First-principles data

crystal	space group	case	theory	computed minimum direct band gap [eV]	measured
Ca4As2HBr	R-3m	-	r2SCAN meta-GGA	2.069	-
TlLi2AsI6	R-3	under uniaxial strain of -1% in the [0001] direction	GW (G₀W₀@PBE)	2.916	-
GeSiC2	R3m	+1% uniaxial strain along [0001], other dimensions held	HSE06 hybrid DFT	2.919	-
K2Ag2ThS4	C2/m	+0.8% uniaxial strain along [100]	B3PW91	2.852	-
C4H6Se2	P21/c	-	HSE06+D3	2.211	-
Ba2YAgO4	P4/mmm	-	rSCAN	2.395	-
Al2GaN3	P-3m1	-	HSE06 hybrid DFT	5.558	Al2GaN3 (alloy, P63mc): band gap = 4.87 eV (film, optical transmittance and reflectance)
NaMgSb	P4/nmm	+2% uniaxial strain along [110]	GW (G₀W₀@LDA)	1.755	-